β-HgS in F-43m by DFT (PBEsol) -> mean Gruneisen parameter ⟨γ⟩ (300 K) 0.338, constant-pressure heat capacity (Cp) at 300 K 47.00 J/(mol K), standard entropy at 298.15 K 87.48 J/(mol K); vs experiment: heat capacity = 11.1 cal/(mol K) (black, 298 K), standard entropy = 83.3 J/(mol K) (β (metacinnabar, zincblende), 298 K)
rock-salt magnesium sulphide (MgS) in Fm-3m, at 15 GPa by DFT (PBE) -> average linear thermal expansion coefficient at 300 K 7.863 10⁻⁶/K, mean Gruneisen parameter ⟨γ⟩ (300 K) 1.337, constant-pressure heat capacity (Cp) at 300 K 43.18 J/(mol K), standard entropy at 298.15 K 42.24 J/(mol K); vs experiment: MgS (Fm-3m) at ambient pressure: heat capacity = 45.6 J/(mol K) (298 K); MgS (cubic, Fm-3m) at ambient pressure: linear thermal expansion coefficient = 14.6 10⁻⁶/K; MgS (niningerite, Fm-3m) at ambient pressure: standard entropy = 50.3 J/(mol K) (298.15 K)
K4HgP2 in R-3m by DFT (PBEsol) -> standard entropy at 298.15 K 303.31 J/(mol K)
lanthanum sesquisulfide (La2S3) in P-3m1 by PET-OMAD-S (machine-learned potential) -> lowest ω_opt(Γ) (< 0 if imaginary) 60.70 cm⁻¹, average linear thermal expansion coefficient at 300 K 9.587 10⁻⁶/K, mean Gruneisen parameter ⟨γ⟩ (300 K) 1.016, constant-pressure heat capacity (Cp) at 300 K 119.85 J/(mol K), standard entropy at 298.15 K 191.10 J/(mol K); vs experiment: La2S3 (phase not stated): linear thermal expansion coefficient = 9.9 10⁻⁶/K (300 to 1350 K, dilatometry), heat capacity = 28.894 cal/(mol K) (298 K), standard entropy = 39.43 cal/(mol K) (298 K)
Li8Ca3MgF16 in I4/mmm by r²SCAN, harmonic, at constant volume -> harmonic heat capacity C_V at 298 K (r2SCAN) 574 J/(mol K)
Ti2Ag in I4/mmm by DFT (PBEsol) -> lowest ω_opt(Γ) (< 0 if imaginary) 131.4 cm⁻¹, average linear thermal expansion coefficient at 300 K 9.822 10⁻⁶/K, mean Gruneisen parameter ⟨γ⟩ (300 K) 1.534, constant-pressure heat capacity (Cp) at 300 K 72.39 J/(mol K), standard entropy at 298.15 K 97.86 J/(mol K)
diamond (carbon) (C), at 4 GPa by DFT (PBE) -> average linear thermal expansion coefficient at 300 K 1.038 10⁻⁶/K, mean Gruneisen parameter ⟨γ⟩ (300 K) 0.757, constant-pressure heat capacity (Cp) at 300 K 6.272 J/(mol K), standard entropy at 298.15 K 2.376 J/(mol K); vs experiment: C (Fd-3m) at ambient pressure: standard entropy = 2.4 J/(mol K) (298.15 K, evaluated table of thermochemical data); C (diamond, Fd-3m) at ambient pressure: linear thermal expansion coefficient = 1 10⁻⁶/K (300 K, type IIa), Grüneisen parameter = 1.1 (298 K, from expansion), heat capacity = 6.03 J/(mol K) (normal conditions)
WNiIr2 in Cmcm, element: Ni by PBEsol, harmonic, at constant volume -> PBEsol harmonic phonon heat capacity C_V at 298 K 94.8 J/(mol K)
BaScGeH in P-6m2 by DFT (PBEsol) -> lowest ω_opt(Γ) (< 0 if imaginary) 98.01 cm⁻¹, average linear thermal expansion coefficient at 300 K 14.29 10⁻⁶/K, linear thermal expansivity normal to the c-axis at 300 K 5.290 10⁻⁶/K, linear expansion coefficient α_∥c at 300 K 32.28 10⁻⁶/K, mean Gruneisen parameter ⟨γ⟩ (300 K) 1.336, constant-pressure heat capacity (Cp) at 300 K 83.08 J/(mol K)
sodium hydrogen difluoride (NaHF2) in I4/mcm by DFT (PBEsol) (remark: doubtful) -> average linear thermal expansion coefficient at 300 K 53.75 10⁻⁶/K, linear thermal expansivity normal to the c-axis at 300 K 41.95 10⁻⁶/K, linear expansion coefficient α_∥c at 300 K 77.36 10⁻⁶/K, mean Gruneisen parameter ⟨γ⟩ (300 K) 2.101, constant-pressure heat capacity (Cp) at 300 K 75.80 J/(mol K), standard entropy at 298.15 K 90.36 J/(mol K); vs experiment: NaHF2 (R-3m): heat capacity = 75.02 J/(mol K) (298 K), standard entropy = 90.92 J/(mol K) (298 K)
ZrOs in Pm-3m by DFT (PBEsol) -> average linear thermal expansion coefficient at 300 K 5.631 10⁻⁶/K, mean Gruneisen parameter ⟨γ⟩ (300 K) 1.678, constant-pressure heat capacity (Cp) at 300 K 47.80 J/(mol K), standard entropy at 298.15 K 65.38 J/(mol K)
YbCuAl in P-62m by PBEsol, quasi-harmonic to first order, at constant pressure -> heat capacity at constant pressure at 300 K by PBEsol 75.3 J/(mol K)
LiBaBr3 in Cmcm, temperature: 300 by self-consistent phonons (a learned potential corrected by PBEsol, on DFT's structure as the potential relaxed it when warm) -> vibrational entropy at 300 K (SCPH, PBEsol-corrected ML potential) 221.5 J/(mol K), SCPH phonon stabilisation temperature with an interatomic potential corrected to PBEsol 0.0 K
Ca3NGe in Pm-3m by DFT (PBEsol) -> lowest ω_opt(Γ) (< 0 if imaginary) 117.2 cm⁻¹, average linear thermal expansion coefficient at 300 K 12.38 10⁻⁶/K, mean Gruneisen parameter ⟨γ⟩ (300 K) 1.245, constant-pressure heat capacity (Cp) at 300 K 117.75 J/(mol K), standard entropy at 298.15 K 159.10 J/(mol K)
CaZn in Pm-3m by PET-OMAD, quasi-harmonic to first order, at constant pressure, on a structure that the potential relaxed and DFT didn't -> MLIP-predicted specific heat at constant pressure at 300 K 49.4 J/(mol K)
LaAu3In4 in P4/mmm, element: La by a learned potential, harmonic, on a structure that the potential relaxed and DFT didn't -> upper-to-lower edge frequency ratio of the lowest phonon band gap (machine-learning potential, 1 if no gap) 1, zero-point energy from a machine-learned potential 18.9 meV atom⁻¹, vibrational contribution to the entropy at T = 298 K (ML potential) 367.2 J/(mol K), average vibrational frequency of La from a machine-learning potential 74 cm⁻¹, √⟨u²⟩ per Cartesian direction for La at T = 298 K (machine-learned force field) 0.108 Å